- monoclinic LiSbS2 (C2/c, monoclinic): r²SCAN+SOC (remark: The undoped crystal's own electrons and holes change the coefficient by 10 μV/K or more up to 10¹⁸ per cm³ at 600 K and up to 10¹⁹ at 900 K, and the second set's often at heavier doping and lower temperature too. Those values hang on the gap, and on giving electrons and holes the same relaxation time. r2SCAN usually makes a gap too narrow. HSE06 gives these bands a gap of 0.92 eV) undoped conductivity over relaxation time (third, 300 K) 7.5e-06 ×10¹⁸ per Ω m s, undoped conductivity over relaxation time (third, 600 K) 0.0057 ×10¹⁸ per Ω m s, undoped conductivity over relaxation time (third, 900 K) 0.065 ×10¹⁸ per Ω m s
- L12 TiIr3: mBEEF volume 13.8 Å³ per atom [experiment: volume 14.21 Å³/atom (diffraction)]
- NpO2F2 (neptunyl fluoride), 2D form: rev-vdW-DF2 net magnetic moment 0.20 μB per atom
- monoclinic NiInS2 (Cc, monoclinic): r2SCAN formation energy -0.54 eV per atom
- AgAl3As2Te2 (P-4m2): r²SCAN, harmonic lowest optical phonon at Γ (negative if imaginary) by r2SCAN 34 cm⁻¹, highest phonon at Γ without the LO shift by r2SCAN 377 cm⁻¹, lowest phonon among the waves that double the cell (negative if imaginary) by r2SCAN 23 cm⁻¹, most imaginary phonon (negative, or 0 if there is none) by r2SCAN 0 cm⁻¹, top of the phonon spectrum by r2SCAN 378 cm⁻¹, mean phonon frequency by r2SCAN 188 cm⁻¹
- cubic YScAgGa (F-43m, cubic): r2SCAN states at the Fermi level 0.58 per eV per atom
- YAlSi (Cmcm): r2SCAN colour CIELAB (L*) 77, colour CIELAB (a*) 1, colour CIELAB (b*) -2, colour CIELAB (C*) 2
- rhombohedral La2Te2S (R-3m, rhombohedral): rev-vdW-DF2 volume 34.8 Å³ per atom
- monoclinic Y3Zn3Al (C2/m, monoclinic): r2SCAN width of hyperbolic range 0.00 eV, mean interband ε2 from 800 to 2500 nm 42
- hexagonal La2SiTe (P6_3/mmc, hexagonal): HSE06 calculated band gap with spin-orbit coupling 0.00 eV
- monoclinic BaSrCoN2 (C2/m, monoclinic): r2SCAN volume 19.1 Å³ per atom
- monoclinic Hg(IO3)2 (mercuric iodate) (P2_1, monoclinic): r²SCAN+rVV10 bulk over shear modulus 2.53, longitudinal sound speed 3.32 km/s, transverse sound speed 1.69 km/s, mean sound speed 1.89 km/s, Debye temperature 226 K, minimum lattice thermal conductivity 0.60 W/(m K)
- sulvanite copper niobium sulfide, T/K = 600: r2SCAN lattice thermal conductivity 2.0 W/(m K), isotopically pure lattice thermal conductivity 2.0 W/(m K), lattice thermal conductivity in 100 nm grains 1.4 W/(m K), lattice thermal diffusivity 1.0 mm²/s, isochoric heat capacity 1.95 MJ/(m³ K), heat capacity weighted anharmonic linewidth percent of frequency 5.8
- monoclinic Mg3Y2Lu2Co2 (P2/m, monoclinic): optB88-vdW density of states within about 0.4 eV of the Fermi level 0.883 states/eV per atom
- triclinic C12H18N2O3S (P-1, triclinic): r²SCAN+rVV10 elastic constant (C11) 21.9 GPa, elastic constant (C12) 4.7 GPa, elastic constant (C13) 6.0 GPa, elastic constant (C22) 21.4 GPa, elastic constant (C23) 9.9 GPa, elastic constant (C33) 14.2 GPa
- rhombohedral SbTe4 (R-3m, rhombohedral), (12-35) face: r²SCAN+rVV10 work function 4.57 eV
- trigonal Ga2Al2NP3 (P3m1, trigonal), uniaxial [0001] strain of +1.5%: HSE06 calculated smallest direct gap 0.761 eV, energy relative to the unstrained cell 1.996 meV/atom, uniaxial stress, positive in tension 2.652 GPa
- ZrHf2GeO8 (Cm), on the lattice of ZrTi2GeO8: LDA calculated band gap 4.15 eV
- monoclinic InAlTe3 (Cc, monoclinic): an optimally tuned hybrid with spin-orbit coupling calculated band gap 1.72 eV
- trigonal In2AlP2Sb (P3m1, trigonal): PBEsol volume 26.5 Å³ per atom
- monoclinic ScPdAu4 (C2/m, monoclinic): r2SCAN (remark: metallic, and in good metals electrons carry most of the heat) electronic thermal conductivity by Wiedemann Franz at 300 K 42 W/(m K), bulk over shear modulus 3.78, longitudinal sound speed 3.67 km/s, transverse sound speed 1.62 km/s, mean sound speed 1.83 km/s, Debye temperature 211 K, minimum lattice thermal conductivity 0.58 W/(m K)
- Sc6CP2 (P21/c): r2SCAN formation energy -0.99 eV per atom
- cubic Sr2AlNbO6 (strontium aluminum niobate) (Fm-3m, cubic), uniaxial [111] strain of +4.5%: r²SCAN+D3(BJ)+SOC energy relative to the unstrained cell 21.98 meV/atom, uniaxial stress, positive in tension 13.17 GPa
- Th4SiGe3Se4 (C2/m): PBEsol volume 23.2 Å³ per atom